{"formula": "CaTiO3 (calcium titanate)", "sg": "Pnma, no. 62", "xc": "DFT (LDA)", "volume [Å³ per atom]": 10.7, "observed": "volume 11.17 Å³/atom (298 K, diffraction)"}
{"formula": "GePS", "sg": "P2221, no. 17", "xc": "r²SCAN+D4", "density [g/cm³]": 3.26, "energy above competing phases [meV/atom]": -16}
{"formula": "TiTaCu2", "sg": "Fm-3m, no. 225", "xc": "PET-MAD-S 1.6 (machine-learned potential)", "lowest optical phonon at the zone centre (negative if imaginary) [cm⁻¹]": 81.90}
{"formula": "Hg2GeS4", "sg": "Pmn21", "xc": "hybrid DFT (HSE06)", "calculated band gap [eV]": 2.09}